DFT results

Task: estimate the PET-OMat-S (machine-learned potential) result for InHgBi2As2 (Pm) (remark: without LO-TO splitting).
Answer: highest-frequency Γ mode without LO–TO splitting 150 cm^-1

Q: What does DFT (r2SCAN) give for WInO4 (Cmmm) (+1% biaxial strain in the (001) plane) (remark: without LO-TO splitting)?
A: The highest-frequency Γ mode without LO–TO splitting is 796 cm^-1.

Q: What does DFT (r2SCAN) give for YCuS2 (P2/m) (remark: without LO-TO splitting)?
A: The highest-frequency Γ mode without LO–TO splitting is 334 cm^-1.

Q: What does PET-MAD-S 1.6 (machine-learned potential) give for GaAl6As5P2 (R3m) (remark: without LO-TO splitting)?
A: The highest-frequency Γ mode without LO–TO splitting is 440 cm^-1.

Q: What does DFT-PBEsol give for MgZr3 (Pmmn) (remark: without LO-TO splitting)?
A: The highest-frequency Γ mode without LO–TO splitting is 268 cm^-1.

Task: estimate the DFT-PBEsol result for SiC (P3m1) (ε_[11-20] = +1.5%, uniaxial) (remark: without LO-TO splitting).
Answer: highest-frequency Γ mode without LO–TO splitting 916 cm^-1
Experiment gives unstrained SiC (3-layer polytype, F-43m) a highest zone-centre phonon of 795 cm⁻¹ (Raman).

Task: estimate the DFT-PBEsol result for Lu2AsBi (R-3m) (remark: without LO-TO splitting).
Answer: highest-frequency Γ mode without LO–TO splitting 171 cm^-1

Q: What does DFT-PBEsol give for TaNb2 (Cmcm) (remark: without LO-TO splitting)?
A: The highest-frequency Γ mode without LO–TO splitting is 204 cm^-1.

Q: What does DFT (r2SCAN) give for CuMg7O8 (P4/mmm) (remark: has imaginary modes; without LO-TO splitting)?
A: The highest-frequency Γ mode without LO–TO splitting is 620 cm^-1.

Task: estimate the PET-MAD-S 1.6 (machine-learned potential) result for KAgF2 (P6_3/mmc) (remark: without LO-TO splitting).
Answer: highest-frequency Γ mode without LO–TO splitting 317 cm^-1

Task: estimate the DFT-PBEsol result for BaW2O6 (P-31m) (remark: without LO-TO splitting).
Answer: highest-frequency Γ mode without LO–TO splitting 670 cm^-1

Task: estimate the r2SCAN+D3(BJ) result for V3ZrS5Te3 (P3m1) (remark: without LO-TO splitting).
Answer: highest-frequency Γ mode without LO–TO splitting 364 cm^-1

Task: estimate the DFT-PBEsol result for W2IrNi (Pmm2) (ε_[100] = -1.5%, uniaxial) (remark: without LO-TO splitting).
Answer: highest-frequency Γ mode without LO–TO splitting 230 cm^-1

Q: What does hybrid DFT (HSE06) give for TiIrPtAu (Pmmm) (remark: without LO-TO splitting)?
A: The highest-frequency Γ mode without LO–TO splitting is 199 cm^-1.

Q: What does r2SCAN+U give for ZnIn2CrF6 (I4/mmm) (remark: has imaginary modes; without LO-TO splitting)?
A: The highest-frequency Γ mode without LO–TO splitting is 503 cm^-1.

Task: estimate the DFT-PBEsol result for BaAuIn3 (I4mm) ((110)-plane biaxial strain: +2%) (remark: without LO-TO splitting).
Answer: highest-frequency Γ mode without LO–TO splitting 144 cm^-1

Task: estimate the DFT (LDA) result for AuAgSn (F-43m) (remark: without LO-TO splitting).
Answer: highest-frequency Γ mode without LO–TO splitting 149 cm^-1

Task: estimate the PET-MAD-S 1.6 (machine-learned potential) result for AgCuAl2S4 (I-42m) (remark: without LO-TO splitting).
Answer: highest-frequency Γ mode without LO–TO splitting 444 cm^-1

Q: What does r2SCAN+U+rVV10 give for Ni(N2H5)2(SO4)2 (P-1) (remark: without LO-TO splitting)?
A: The highest-frequency Γ mode without LO–TO splitting is 3452 cm^-1.

Task: estimate the DFT (r2SCAN) result for TaW2B6 (R-3m) (ε_[11-20] = -0.5%, uniaxial) (remark: without LO-TO splitting).
Answer: highest-frequency Γ mode without LO–TO splitting 908 cm^-1

Task: estimate the CHGNet 0.3.0 (machine-learned potential) result for Si3C (Imm2) (remark: without LO-TO splitting).
Answer: highest-frequency Γ mode without LO–TO splitting 818 cm^-1

Task: estimate the rVV10 result for TeAsI (P3m1) (remark: without LO-TO splitting).
Answer: highest-frequency Γ mode without LO–TO splitting 200 cm^-1

Q: What does rigid-ion Morse (force field) give for SrAl2O4 (Ama2) (remark: without LO-TO splitting)?
A: The highest-frequency Γ mode without LO–TO splitting is 868 cm^-1.

Task: estimate the DFT (r2SCAN) result for Na2LiIrO4 (P2/m) (remark: without LO-TO splitting).
Answer: highest-frequency Γ mode without LO–TO splitting 694 cm^-1

Q: What does DFT-PBEsol give for WAg2Ni (Pmmm) (remark: without LO-TO splitting)?
A: The highest-frequency Γ mode without LO–TO splitting is 251 cm^-1.

Task: estimate the DFT (r2SCAN) result for AcSBr (P4/nmm) (ε_[001] = -2.4%, uniaxial) (remark: without LO-TO splitting).
Answer: highest-frequency Γ mode without LO–TO splitting 250 cm^-1

Q: What does PET-MAD-S 1.6 (machine-learned potential) give for chalcopyrite AgGaS2 (I-42d) (remark: without LO-TO splitting)?
A: The highest-frequency Γ mode without LO–TO splitting is 345 cm^-1.
When it is measured, the highest zone-centre phonon is 368.3 cm⁻¹ (E(TO) mode).

Task: estimate the optB88-vdW result for Rb4HClBr2 (P2/m) (remark: without LO-TO splitting).
Answer: highest-frequency Γ mode without LO–TO splitting 482 cm^-1

Task: estimate the DFT-PBEsol result for AuIn3As2Te2 (P-4m2) ([110]–[001] shear strain: +4.5%) (remark: without LO-TO splitting).
Answer: highest-frequency Γ mode without LO–TO splitting 206 cm^-1

Task: estimate the DFT-PBEsol result for PdTaF6 (Fm-3m) (remark: without LO-TO splitting).
Answer: highest-frequency Γ mode without LO–TO splitting 672 cm^-1

Q: What does rigid-ion Morse (force field) give for Li2BaSnO4 (I-42m) (remark: without LO-TO splitting)?
A: The highest-frequency Γ mode without LO–TO splitting is 688 cm^-1.

Task: estimate the DFT-PBEsol result for Zn2SeTe (R3m) (remark: without LO-TO splitting).
Answer: highest-frequency Γ mode without LO–TO splitting 214 cm^-1